Simulation summary

crystal & space group & case & theory & remark & result & observed \\
\hline
monoclinic Zn$_2$InGaCl$_6$ & C2/c, no. 15 & - & r²SCAN+rVV10 & - & E$_{hull}$ 70 meV/atom; atomisation energy per atom 2.87 eV per atom; mass density 3.54 g/cm^3 & - \\
hexagonal HfFeC & P$\bar{6}$2m, no. 189 & - & r²SCAN & - & NN Fe–C separation 2.14 Å; NN Hf–C separation 2.42 Å & - \\
Mg3Ni3MnO8 & R-3m & - & r²SCAN+U & - & m$_e$* 1.10 m₀ & - \\
MnCo2Al & Fm-3m & +1.6% biaxial strain in the (110) plane, other dimensions held & GGA-PBEsol & - & average nearest-neighbour interatomic distance 2.448 Å; d$_{min}$(Al–first shell) 2.449 Å; distance from aluminum to the furthest atom in its first coordination sphere 2.473 Å & - \\
CdTiSiO5 & C2/c & - & r²SCAN shifted to the HSE06 gap & - & n$_b$(589 nm) 2.03; refractive index nearly perpendicular to (100) at a wavelength of 589 nm 2.03; n (λ = 589 nm, E at 3° to c) 2.17 & - \\
monoclinic Sr$_2$(O$_2$)Br$_3$ & C2/m, no. 12 & - & r²SCAN+rVV10 & - & nearest-neighbour spacing d(O–O) 1.34 Å; NN Sr–O separation 2.47 Å; NN Sr–Br separation 3.07 Å & - \\
orthorhombic Ca$_2$OCl$_2$ & Ibam, no. 72 & (231) surface & r²SCAN & - & specific surface energy 0.51 J m-2 & - \\
rhombohedral Cs$_3$Na$_3$MnCl$_8$ & R$\bar{3}$m, no. 166 & - & r²SCAN+U+rVV10 shifted to the HSE06 gap & - & zero-frequency electronic refractive index 1.61; electronic dielectric constant 2.60; refractive index at a wavelength of 589 nm 1.63; long-wavelength birefringence 0.017; 589 nm birefringence 0.019; V$_d$ 46 & - \\
tetragonal Ta$_2$Co$_5$NiAl$_4$ & I4/mmm, no. 139 & - & GGA-PBEsol & - & electronic density of states near the Fermi level (within about 0.4 eV) 0.605 states/eV per atom; shear modulus (VRH average) 107.7 GPa; Hill Young's modulus E$_H$ 275.4 GPa; elastic stiffness coefficient c$_{11}$ 338.1 GPa; elastic stiffness coefficient c$_{12}$ 128.5 GPa; elastic stiffness coefficient c$_{13}$ 152.8 GPa & - \\
tetragonal Ba$_3$IrO$_6$ & P4/mnc, no. 128 & - & r²SCAN & - & DOS effective mass m$_d$* of the conduction band 1.8 m₀; electron effective density of states (Nc) at 300 K 6.1e+19 cm^-3; energy separation to the next conduction band of the same spin 0.10 eV; hole effective mass m$_h$* 3.2 m₀; valence-band density-of-states effective mass 6.6 m₀; effective density of states in the valence band at 300 K 4.3e+20 cm^-3 & - \\
rhombohedral Li$_3$Cu$_3$Ni$_2$O$_8$ & R$\bar{3}$m, no. 166 & start: HSE06 & spin-polarised G0W0@HSE06 (with r²SCAN+U's spin-orbit coupling added) & - & G0W0(HSE06) quasiparticle gap including SOC 2.20 eV; separation between the CBM and the lowest empty d state in spin-orbit-corrected one-shot GW starting from HSE06 0.00 eV & - \\
MgSc5Ni4 & P4/mmm & (101) surface, 12.4 Å film & MACE-MPA-0 (machine-learned potential) & - & specific surface energy 1.47 J m-2 & - \\
orthorhombic Sr$_3$B$_2$N$_4$ & Immm, no. 71 & - & HSE & - & calculated E$_g$^dir 2.77 eV; calculated band-gap energy (incl. SOC) 2.50 eV & - \\
orthorhombic W$_2$C(101)/orthorhombic MoGe$_2$(001) interface & - & - & r²SCAN+rVV10 & - & W$_{sep}$ 4.40 J m-2; d$_{min}$ (film–substrate) 2.51 Å; contact potential V$_c$ 0.02 eV & - \\
bilayer with SnS$_2$ on top of MoS$_2$ & - & - & r²SCAN+rVV10 with HSE06 band edges & this method failed a lab check: barrier for holes & hole barrier from MoS$_2$ into SnS$_2$ 1.14 eV & - \\
cubic Hg$_3$ZnS$_4$ & P$\bar{4}$3m, no. 215 & Fe-on-Zn substitution & r²SCAN+rVV10 with HSE06 band edges & - & number of unpaired electrons in the +1 charge state 5; number of unpaired electrons in the 0 charge state 4 & - \\
InSiO3 & P-31m & -3% uniaxial strain along [1-100] & HSE & - & cell volume per atom 13.3 Å³/atom & - \\
cubic Ru$_2$HfSi & Fm$\bar{3}$m, no. 225 & (110) surface, top layer Ru$_2$HfSi, then Ru$_2$HfSi & r²SCAN & - & outward displacement of the outermost Ru atoms relative to the slab centre -0.10 Å; outward displacement of the outermost Hf atoms relative to the slab centre 0.13 Å; outward displacement of the outermost Si atoms relative to the slab centre -0.07 Å & - \\
monoclinic Na$_2$AcScTe$_4$ & P2/m, no. 10 & - & r²SCAN+rVV10 & - & mean net atomic charge of Na from Bader analysis 0.86 e; mean net atomic charge of Sc from Bader analysis 1.74 e; mean net atomic charge of Ac from Bader analysis 1.88 e; mean net atomic charge of Te from Bader analysis -1.33 e & - \\
orthorhombic KNbV$_2$O$_8$ & Pnma, no. 62 & - & r²SCAN & - & K 3p orbital occupancy per atom 6.0; occupied K 3p band centre relative to the VBM -11.00 eV; Nb 4d orbital occupancy per atom 2.4; occupied Nb 4d band centre relative to the VBM -3.65 eV; V 3d orbital occupancy per atom 2.9; occupied V 3d band centre relative to the VBM -2.85 eV & - \\
alpha-TiPd & - & +0.5% uniaxial deformation along [001] & GGA-PBEsol & - & cell volume per atom 15.1 Å³/atom & unstrained TiPd (Pm-3m): volume = 16.08 Å³/atom (diffraction) \\
bandylite (Cu[B(OH)$_4$]Cl) & - & - & r²SCAN & - & √⟨u_c²⟩ of O at 298 K 0.134 Å; root mean square atomic displacement (O, ⊥ c, 298 K) 0.091 Å; √⟨u_c²⟩ of Cl at 298 K 0.127 Å; root mean square atomic displacement (Cl, ⊥ c, 298 K) 0.128 Å & - \\
orthorhombic La$_4$CBiSb & Cmcm, no. 63 & - & r²SCAN+rVV10 & - & magnetisation μ$_{0M}$ 0.063 T; spin polarization of the density of states at the Fermi level 8 % & - \\
rhombohedral Sb$_2$Se$_3$ & - & - & r²SCAN + spin-orbit coupling & The undoped crystal's own electrons and holes change the coefficient by 10 μV/K or more up to 10¹⁸ per cm³ at 300 K, up to 10¹⁹ at 600 K and up to 10²⁰ at 900 K, and the second set's often at heavier doping and lower temperature too. Those values hang on the gap, and on giving electrons and holes the same relaxation time. r2SCAN usually makes a gap too narrow. HSE06 gives these bands a gap of 0.19 eV & intrinsic S$_{aa}$(300 K) -78 μV/K; c-axis Seebeck coefficient α$_c$ (undoped, T = 300 K) 50 μV/K; c-axis Seebeck coefficient α$_c$ (undoped, T = 600 K) 122 μV/K; c-axis Seebeck coefficient α$_c$ (undoped, T = 900 K) 187 μV/K & - \\
monoclinic CsBaSbSe$_4$ & P2$_1$/m, no. 11 & antimony-121 Mössbauer spectra & r²SCAN+rVV10 & - & Sb Mössbauer isomer shift with respect to InSb 1.87 mm/s; nuclear quadrupole coupling constant of antimony -1.22 mm/s; V$_{zz}$(Sb) 2.77 ×10²¹ V/m²; asymmetry parameter η of the Sb EFG tensor 0.42 & - \\
orthorhombic Bi$_2$Al$_4$O$_9$(010)/tetragonal SnO$_2$(100) interface & - & - & r²SCAN+rVV10 & - & W$_{sep}$ 0.58 J m-2; d$_{min}$ (film–substrate) 2.19 Å; interface dipole Δ -1.47 eV & - \\
orthorhombic Mg$_2$TiNbO$_5$N & Pbca, no. 61 & (111) surface & r²SCAN & - & surface ionisation energy 6.10 eV & - \\
cubic GaCm$_3$Br$_3$ & Pm$\bar{3}$m, no. 221 & - & r²SCAN+rVV10 & - & formation energy from the elements -1.31 eV per atom & - \\
CaBi3O4Br3 & I4mm & - & r²SCAN+rVV10 & - & Bi 6s orbital occupancy per atom 1.8; occupied Bi 6s band centre relative to the VBM -9.15 eV; Bi 6p orbital occupancy per atom 1.5; occupied Bi 6p band centre relative to the VBM -4.09 eV; O 2p orbital occupancy per atom 5.0; occupied O 2p band centre relative to the VBM -2.89 eV & - \\
cubic MoC & Fm-3m & - & MACE-MPA-0 (machine-learned potential) & - & Debye temperature Θ$_D$ from the average sound velocity 594.5 K & MoC (phase not stated): Debye temperature = 620 K \\
tetragonal HfZr$_2$TiN & P4/mmm, no. 123 & - & r²SCAN & - & real part of the dielectric function at 633 nm -0.53; imaginary dielectric function ε$_2$(633 nm) 16 & - \\
triclinic C$_{10}$H$_{10}$OS & P$\bar{1}$, no. 2 & - & r²SCAN+rVV10 shifted to the HSE06 gap & - & direct optical absorption onset E$_{onset}$ at 1 μm⁻¹ 4.81 eV; calculated absorption edge offset above E$_g$ 0.05 eV; direct optical absorption onset E$_{onset}$ at 10 μm⁻¹ 4.95 eV; optical absorption coefficient for vertical transitions at a wavelength of 589 nm 0.00 per μm; ideal solar cell efficiency for a 0.5 μm thick absorber with direct absorption only 0.0 % & - \\